* Cs3PaPu2Te6 (C2/m): r2SCAN+rVV10 Pa 6d projected DOS at the Fermi level (states/eV per Pa atom) 0.059, Pa 5f projected DOS at the Fermi level (states/eV per Pa atom) 0.31, Pu 6d projected DOS at the Fermi level (states/eV per Pu atom) 0.068, Pu 5f projected DOS at the Fermi level (states/eV per Pu atom) 4.97, Te 5s projected DOS at the Fermi level (states/eV per Te atom) 0.001, Te 5p projected DOS at the Fermi level (states/eV per Te atom) 0.021
* C16 copper dialuminide: BEEF-vdW ΔE_f -0.13 eV/atom [lab value: formation enthalpy = -9.75 kcal/mol (298 K)]
* Sr3ZnIn (Cmcm, #63): r²SCAN V_zz(Zn) -0.33 ×10²¹ V/m², electric field gradient asymmetry η at the zinc nucleus 0.08, magnitude of the Zn quadrupole coupling constant 0.987 MHz, highest nuclear quadrupole resonance frequency of zinc 0.296 MHz, V_zz(In) 2.54 ×10²¹ V/m², electric field gradient asymmetry η at the indium nucleus 0.26
* MoPd6Al (P4/mmm, #123): GGA-PBEsol a-axis lattice constant 3.855 Å, lattice constant c 7.765 Å
* Sr2ZnBiP (P21/m, #11), for T = 600 K: r2SCAN+rVV10 frequency ω at which the normalized cumulative κ_L of 100 nm grains reaches 50% 38 cm-1, frequency ω at which the normalized cumulative κ_L of 100 nm grains reaches 90% 102 cm-1
* Mg2VO4 (I41/amd): r2SCAN+U bulk/shear modulus ratio 3.16, longitudinal wave velocity 8.00 km s⁻¹, transverse speed of sound 3.78 km s⁻¹, Debye-averaged speed of sound 4.25 km s⁻¹, Debye temperature (Θ_D) 581 K, κ_min 1.8 W/(m K)
* NaHg2InS4 (I-42m): r2SCAN+rVV10 V_zz(Na) 0.70 ×10²¹ V/m², electric field gradient asymmetry η at the sodium nucleus 0.00, magnitude of the Na quadrupole coupling constant 1.75 MHz, highest nuclear quadrupole resonance frequency of sodium 0.874 MHz, V_zz(In) -0.22 ×10²¹ V/m², electric field gradient asymmetry η at the indium nucleus 0.00
* indium sesquiselenide (In2Se3) (R-3c, #167): r2SCAN+rVV10 bulk elastic modulus 69 GPa [lab value: In2Se3 (beta' (monoclinic, layered), C2/m): bulk modulus = 41.7 GPa (powder, synchrotron XRD in diamond anvil cell)]
* La4In3Si (Pmm2, #25): r²SCAN C11 90.1 GPa, C12 39.3 GPa, C13 29.2 GPa, C22 79.3 GPa, C23 35.5 GPa, C33 98.3 GPa
* NaTlBe2F6 (C2/c): r2SCAN shifted to the HSE06 gap photon energy hν at the 1 per micron onset of direct absorption 6.79 eV, calculated absorption edge offset above E_g 0.25 eV, photon energy hν at the 10 per micron onset of direct absorption 6.99 eV, direct absorption coefficient at 589 nm 0.00 per μm, η_max of an ideal 0.5 μm thick solar cell (direct transitions only) 0.0 %
* BaAuUTe3 (Cmcm): r2SCAN+rVV10 absolute value of the spin moment μ_S at the U site (SOC included) 2.63 μ_B, total spin moment (SOC included) 2.89 μB per formula unit
* FeV2O6 (P21/c, #14): r2SCAN+U hull distance 25 meV atom⁻¹, mass per unit volume 4.72 g/cm^3
* wurtzite InP (P63mc), Pd on In's site: the study of a defect (r2SCAN, against HSE06's band edges) E_f(defect) at E_F = (E_V + E_C)/2 for the most favorable chemical potentials 2.49 eV
* Sr2RuGa3 (P63/mmc): r²SCAN electron occupation of the 4d subshell per ruthenium atom 7.6, occupied Ru 4d band centre relative to E_F -1.65 eV, electron occupation of the 4s subshell per gallium atom 1.3, occupied Ga 4s band centre relative to E_F -6.06 eV, electron occupation of the 4p subshell per gallium atom 2.4, occupied Ga 4p band centre relative to E_F -2.35 eV
* Ba2MgAu2 (Ibam, #72): r²SCAN optical dielectric constant (real part, 633 nm) -8.2, imaginary dielectric function ε_2(633 nm) 14
* GaBP2 (P3m1, #156), -1% uniaxial strain parallel to [1-100]: M06-SX calculated bandgap energy 0.90 eV
* Cr3Ni5 (Cmmm): r2SCAN + SOC spin magnetisation 0.57 T
* CrNi5 (Cmmm, #65): r²SCAN Cr 3d projected DOS at the Fermi level (states/eV per Cr atom) 1.58, Ni 3d projected DOS at the Fermi level (states/eV per Ni atom) 0.80
* potassium trichlorocadmate (KCdCl3) (Pnma, #62): r2SCAN+rVV10 hull distance 0.0 meV atom⁻¹, E_coh per atom 3.06 eV/atom, mass per unit volume 3.42 g/cm^3 [lab value: density = 3.33 g/cm³ (E24)]
* Y4ZnC2Bi (P-6m2, #187), (11-20)-oriented surface, thickness t = 9.1 Å: GGA-PBEsol surface energy σ 1.06 J m⁻²
* Cr5Te2Se6 (C2/m): r²SCAN mean Cr Bader volume 11.1 Å3, mean Te Bader volume 33.1 Å3, mean Se Bader volume 26.3 Å3
* Ta2Si(101) on top of LuNbO4(010): r2SCAN+rVV10 d_min (film–substrate) 1.78 Å, interfacial dipole energy 0.04 eV
* La5In2Si (Pbam, #55): r²SCAN Im ε_inter at ħω = 0.5 eV 61, Im ε_inter at ħω = 0.75 eV 44, Im ε_inter at ħω = 1 eV 43, Im ε_inter at ħω = 1.25 eV 31, Im ε_inter at ħω = 1.5 eV 26, Im ε_inter at ħω = 2 eV 21
* Cd6TiO8 (Fm-3m, #225), under 2 GPa: HSE a-axis lattice constant 9.285 Å, mass per unit volume 7.055 g/cm^3, mean nearest-neighbour (NN) spacing 2.164 Å